Computed values

Q: What does r²SCAN give for Ni9Zn2Ga (space group No. 123)?
A: The normalized volume derivative of the magnetic moment, (V/M)(dM/dV) is 0.99 and the bulk modulus −V(∂P/∂V) is 196 GPa.

Task: estimate the r²SCAN result for HfFe6Al6 (space group No. 71).
Answer: normalized volume derivative of the magnetic moment, (V/M)(dM/dV) 1.75 and bulk modulus −V(∂P/∂V) 130 GPa

Task: estimate the r²SCAN result for TaCoAl (space group No. 189).
Answer: normalized volume derivative of the magnetic moment, (V/M)(dM/dV) 1.05 and bulk modulus −V(∂P/∂V) 198 GPa

Task: estimate the r²SCAN result for La5Pb3 (space group No. 193).
Answer: normalized volume derivative of the magnetic moment, (V/M)(dM/dV) 0.48 and bulk modulus −V(∂P/∂V) 45.5 GPa

Task: estimate the r²SCAN result for EuAu5 (space group No. 191).
Answer: normalized volume derivative of the magnetic moment, (V/M)(dM/dV) 0.01 and bulk modulus −V(∂P/∂V) 108 GPa

Q: What does r²SCAN give for V2MoNi (space group No. 123)?
A: The normalized volume derivative of the magnetic moment, (V/M)(dM/dV) is 2.88 and the bulk modulus −V(∂P/∂V) is 207 GPa.

Q: What does r²SCAN give for Cu2AsS4 (space group No. 121)?
A: The normalized volume derivative of the magnetic moment, (V/M)(dM/dV) is 8.40 and the bulk modulus −V(∂P/∂V) is 39.9 GPa.

Q: What does r2SCAN+U give for NiSn3F9 (space group No. 9)?
A: The normalized volume derivative of the magnetic moment, (V/M)(dM/dV) is 0.65 and the bulk modulus −V(∂P/∂V) is 14.3 GPa.

Experimentally, Mn2Fe3 (alloy, Fm-3m) has a bulk modulus of 123 GPa (293 K, ultrasonic pulse-echo overlap).
Task: estimate the r²SCAN result for Mn2Fe3 (space group P4/mmm).
Answer: normalized volume derivative of the magnetic moment, (V/M)(dM/dV) 0.69 and bulk modulus −V(∂P/∂V) 114 GPa

Q: What does r2SCAN+U give for InMo4O6 (space group No. 127)?
A: The normalized volume derivative of the magnetic moment, (V/M)(dM/dV) is 1.40 and the bulk modulus −V(∂P/∂V) is 108 GPa.

Task: estimate the r²SCAN result for Mn4Zn2CN (space group No. 164).
Answer: normalized volume derivative of the magnetic moment, (V/M)(dM/dV) 0.96 and bulk modulus −V(∂P/∂V) 115 GPa

Q: What does r²SCAN give for Eu3Rh8B6 (space group Fmmm)?
A: The normalized volume derivative of the magnetic moment, (V/M)(dM/dV) is 0.05 and the bulk modulus −V(∂P/∂V) is 183 GPa.